Calculated properties

Formula	Symmetry	System	Theory	Calculated band gap [eV]	experimental value
Co$_3$IrTe$_8$	No. 12	-	hybrid DFT (HSE06)	0.0	-
Ca$_3$SnGe$_5$P$_6$	No. 8	-	DFT (r2SCAN)	0.0	-
Ta$_2$MoO$_8$	No. 35	-	WC	1.3	-
zinc telluride	No. 129	-	r2SCAN+rVV10	0.8	ZnTe (F-43m): band gap = 2.39 eV (2 K)
MgHfIrAl	F-43m	-	DFT (r2SCAN)	1.2	-
beryllium silver tin sulfide (BeAg2SnS4)	I-4	-	hybrid DFT (HSE06)	2.2	-
stannite Cu$_2$HgSnS$_4$	-	-	N12-SX	0.7	band gap = 0.9 eV (powder, diffuse reflectance)
HfSn2	Cmcm	-	DFT (PBEsol)	0.0	-
cubic strontium germanate	-	-	r2SCAN+D3	1.1	band gap = 2.7 eV (cubic perovskite)
Ge$_2$Te	No. 63	-	HSE12s	0.0	-
Ba$_8$Cu$_8$O$_{19}$	No. 1	-	hybrid DFT (HSE06)	0.0	-
LaBi$_2$	No. 65	-	r2SCAN+rVV10	0.0	-
BaSc$_6$Se$_9$	No. 162	-	DFT (r2SCAN)	0.0	-
K$_3$AcU$_2$Te$_6$	No. 12	-	hybrid DFT (HSE06)	0.9	-
C$_{10}$H$_{19}$Cl$_2$N$_5$O$_2$	No. 4	-	hybrid DFT (HSE06)	5.8	-
SnGe3Se3Te	Pm	+2.4% biaxial strain in the (001) plane	r2SCAN+rVV10	0.9	-